Simulation summary

Ba3As2P4N8O6 in P-1, +1.2% uniaxial strain along [001]; HSE06; volume per atom: 13.8 Å³/atom
Nb3PdAg in I4mm, #107; r²SCAN; volume per atom: 17.2 Å³/atom
SrInZn2Ga in Imm2; r2SCAN+SOC; volume per atom: 21.8 Å³/atom
WMoS2Se2 in C2/m, #12; HSE06+D3; volume per atom: 19.3 Å³/atom
RuPt7 in Fm-3m, #225; r²SCAN; volume per atom: 15.2 Å³/atom
Mg3Mn2N4 in C2/c, #15; r²SCAN; volume per atom: 10.6 Å³/atom
Mg2Mo3O8 in P63mc; r2SCAN+U+rVV10; volume per atom: 10.9 Å³/atom [experiment: volume = 10.93 Å³/atom (293 K, diffraction)]
YPt3P in P4mm, #99, ε_biax = -1% in the (001) plane; r²SCAN; volume per atom: 17.1 Å³/atom
NiSbAs in P2/m, #10; r²SCAN; volume per atom: 18.7 Å³/atom
InSeS2 in P1; rVV10; volume per atom: 26.7 Å³/atom
Fe3Co4 in I4/mmm, #139; r²SCAN; volume per atom: 11.3 Å³/atom
ScNbGa in P4/nmm, #129; r²SCAN; volume per atom: 19.4 Å³/atom
Ca2AuGe in P2_1/m, #11; r²SCAN; volume per atom: 25.2 Å³/atom
Gd5Rh11 in F-43m, #216; r²SCAN; volume per atom: 17.6 Å³/atom
IrRh3Cu3 in P63/m; r²SCAN; volume per atom: 13.0 Å³/atom
SrW4Ge in Amm2; r²SCAN; volume per atom: 20.4 Å³/atom